DFT results

| Compound | Space group | System | experiment | Method | Remark | Result |
|---|---|---|---|---|---|---|
| CuSiAsS | R3m | hole carriers | - | r2SCAN + SOC | The undoped crystal's own electrons and holes change the coefficient by 10 μV/K or more up to 10¹⁹ per cm³ at 600 K and up to 10²⁰ at 900 K, and the second set's often at heavier doping and lower temperature too. Those values, of which some even have their sign reversed, hang on the gap, and on giving electrons and holes the same relaxation time. r2SCAN usually makes a gap too narrow. HSE06 gives these bands a gap of 0.99 eV | Seebeck coefficient at 300 K (doping 1e+18 per cm³) 533 μV/K; Seebeck coefficient at 300 K (doping 1e+19 per cm³) 338 μV/K; Seebeck coefficient at 300 K (doping 1e+20 per cm³) 155 μV/K; Seebeck coefficient at 300 K (doping 1e+21 per cm³) 41 μV/K |
| Tl₃Ge₂Br₇ | I4/mmm | - | - | r2SCAN+rVV10 | - | nearest neighbours (Ge–Br) 2.69 Å; nearest neighbours (Tl–Br) 3.17 Å |
| InSbTe2 | R3m | - | - | r2SCAN + SOC | The undoped crystal's own electrons and holes change the coefficient by 10 μV/K or more up to 10²⁰ per cm³ at 300 K, up to 10²⁰ at 600 K and up to 10²⁰ at 900 K, and the second set's often at heavier doping and lower temperature too. Those values hang on the overlap, and on giving electrons and holes the same relaxation time. r2SCAN can close a real gap. HSE06 gives these bands no gap | undoped Seebeck coefficient (a, 300 K) 31 μV/K; undoped Seebeck coefficient (a, 600 K) 39 μV/K; undoped Seebeck coefficient (a, 900 K) 27 μV/K; undoped Seebeck coefficient (c, 300 K) -12 μV/K; undoped Seebeck coefficient (c, 600 K) -27 μV/K; undoped Seebeck coefficient (c, 900 K) -41 μV/K |
| CuIn₅S₈ | C2 | - | CuIn5S8 (alloy, Fd-3m): electron mass = 0.2 m_e (fit to temperature-dependent Hall data) | DFT-r2SCAN | - | electron mass (at 10° from [101]) 0.19 m_e; electron mass (at 10° from [10−1]) 0.20 m_e; electron mass (along b) 0.22 m_e |
| PrFeGe₂O₇ | P2₁/c | - | - | r2SCAN+U | - | field gradient Vzz (Fe) 5.57 ×10²¹ V/m²; field gradient's asymmetry (Fe) 0.45 |
| PdInO₂ | P6₃/mmc | - | - | SevenNet-l3i5 (machine-learned potential) | - | lowest optical phonon at the zone centre (negative if imaginary) 41.53 cm⁻¹ |
| delafossite silver aluminate | R3̄m | - | - | SCAN+rVV10 | doubtful: it includes the strain energy of another functional's geometry | energy of formation -2.30 eV per atom |
| indium tellurate | P321 | hole carriers | - | r2SCAN + SOC | The holes are so heavy that they may hop rather than move in bands, which the calculation assumes | Seebeck coefficient at 900 K (doping 1e+18 per cm³) 871 μV/K; Seebeck coefficient at 900 K (doping 1e+19 per cm³) 672 μV/K; Seebeck coefficient at 900 K (doping 1e+20 per cm³) 474 μV/K; Seebeck coefficient at 900 K (doping 1e+21 per cm³) 275 μV/K |
| BaMnO₂Se | Cmcm | - | - | r2SCAN + SOC | - | orbital moments (spins along a, Mn) 0.004 μB; orbital moments (spins along a, O) 0.002 μB; orbital moments (spins along a, Se) 0.020 μB |
| MgZnTe₂ | R3m | - | - | r2SCAN and r2SCAN+rVV10 | - | electronic permittivity 6.33; ionic permittivity 2.55; refractive index 2.51; birefringence 0.052; reflectance below the gap 0.186; electronic polarisability 18.8 Å³ per formula unit |
| inverse Heusler Fe₂CoGe | - | - | - | LAK | - | reflectance at 589 nm 57.88 %; refractive index at 589 nm 2.978; extinction coefficient at 589 nm 3.530; refractive index at 193 nm 2.126; extinction coefficient at 193 nm 1.697 |
| Bi₃As | R3m | - | - | r2SCAN+rVV10 | - | electrons per atom (filled shells, Bi 6s) 1.9; band centre from the Fermi level (filled shells, Bi 6s) -10.88 eV; electrons per atom (filled shells, Bi 6p) 3.0; band centre from the Fermi level (filled shells, Bi 6p) -2.80 eV; electrons per atom (filled shells, As 4s) 1.8; band centre from the Fermi level (filled shells, As 4s) -10.66 eV |
| Rh₃₆IrSn₂₃ | R3 | - | - | DFT-r2SCAN | - | computed band gap 0.00 eV |
| HfNiAgAl | F4̄3m | - | - | DFT-HSE06 | - | volume 15.7 Å³ per atom |
| Y₆P₃Se₂S | C2/m | - | - | DFT-r2SCAN | - | field gradient Vzz (Se) -0.51 ×10²¹ V/m²; field gradient's asymmetry (Se) 0.96; field gradient Vzz (S) 0.31 ×10²¹ V/m²; field gradient's asymmetry (S) 0.16; quadrupole coupling size (S) 0.526 MHz; highest NQR line (S) 0.264 MHz |
| ZnSnS | P2₁ | - | - | r2SCAN+rVV10 | - | density 5.05 g/cm³; energy above competing phases 76 meV/atom; cohesive energy 3.32 eV/atom; states at Fermi level 0.06 per eV per atom |
| Na2MgSiO4 | Pna21 | - | - | DFT-r2SCAN | - | r2SCAN gap without the coupling 4.58 eV |
| BaLa5Ga3 | P21/m | - | - | DFT-r2SCAN | - | density 5.97 g/cm³; energy above competing phases 23 meV/atom; cohesive energy 3.83 eV/atom; states at Fermi level 0.57 per eV per atom |
| Si(CN2)2 | Pn-3m | self-trapped electron | - | DFT-r2SCAN | The perfect crystal gains by a distortion that a defect or a carrier set off in another calculation, so it is probably unstable at 0 K, and these numbers are for the undistorted form | trapping energy 1.39 eV; level below conduction band 3.72 eV; distortion energy 2.25 eV; hopping barrier 1.05 eV |
| CsPtUO6 | Imma | - | - | DFT-HSE06 | - | computed band gap with spin-orbit coupling 0.00 eV |
| K₃US₄ | P2/c | - | - | r2SCAN+rVV10 | - | electrons per atom (filled shells, K 3p) 6.0; band centre from the valence band top (filled shells, K 3p) -12.99 eV; electrons per atom (filled shells, U 6d) 2.6; electrons per atom (filled shells, U 5f) 2.8; band centre from the valence band top (filled shells, U 5f) -0.82 eV; electrons per atom (filled shells, S 3p) 4.7 |
| CsY₅S₈ | C2/m | - | - | r2SCAN+rVV10 | - | hole mass (along b) 1.5 m_e; hole mass (at 3° from the normal to the bc plane) 1.5 m_e; hole mass (at 3° from c) 2.5 m_e |
| Mg4AgAl | I422 | - | - | PET-OMAD-S (machine-learned potential) | - | energy of formation -0.08 eV per atom |
| P3121 GeO2(10-10) on Cmc21 Si2N2O(100) | - | - | - | r2SCAN+rVV10 with HSE06 band edges | - | valence offset (film less substrate) -1.48 eV; conduction offset (film less substrate) -2.70 eV |